Simulation summary

CrO56P16W7 (space group P-1) | r2SCAN+U | average volume per atom 13.0 A^3/atom
Ba2Nb2O5 (space group Cmcm) | DFT (r2SCAN) | average volume per atom 15.1 A^3/atom
Hf2ZrNiPd3As4 (space group Pm) | DFT (r2SCAN) | average volume per atom 17.5 A^3/atom
K3MgO9Pu2 (space group Cm) | r2SCAN+U | average volume per atom 14.2 A^3/atom
CsMg4PAs2 (space group P4/mmm), +2% biaxial strain in the (100) plane | DFT (r2SCAN) | average volume per atom 27.3 A^3/atom
B2Cu2S3Se (space group C2), biaxially strained by -1% in the (001) plane | DFT (PBEsol) | average volume per atom 14.2 A^3/atom
RuSiZr (space group Pnma) | DFT (r2SCAN) | average volume per atom 16.1 A^3/atom; vs experiment: RuSiZr (P-62m): volume = 15.78 Å³/atom (diffraction)
CsRbPdSe2 (space group Imm2) | r2SCAN+rVV10 | average volume per atom 30.4 A^3/atom
Ti3Ir2CuGaAl2 (space group Amm2) | DFT (r2SCAN) | average volume per atom 14.8 A^3/atom
Cs2NiRhS4 (space group P2/c), 2 + 2 superlattice | DFT (PBEsol) | average volume per atom 21.2 A^3/atom
STh (space group Fm-3m) | optB86b-vdW | average volume per atom 23.1 A^3/atom; vs experiment: volume = 22.93 Å³/atom (diffraction)
Al4AsS3 (space group I4/mmm), ε_[001] = +2.4%, uniaxial | DFT (PBEsol) | average volume per atom 17.3 A^3/atom
AlB2O6V (space group R-3) | r2SCAN+U | average volume per atom 8.4 A^3/atom
CN (space group Pnnm), at 4 GPa | PET-OMAD-S+D3(BJ) (machine-learned potential) | average volume per atom 6.0 A^3/atom
Ge3Ni12Zn (space group P4/mmm) | DFT (r2SCAN) | average volume per atom 11.0 A^3/atom
I4K2RbTl (space group P2/m) | DFT (PBEsol) | average volume per atom 43.8 A^3/atom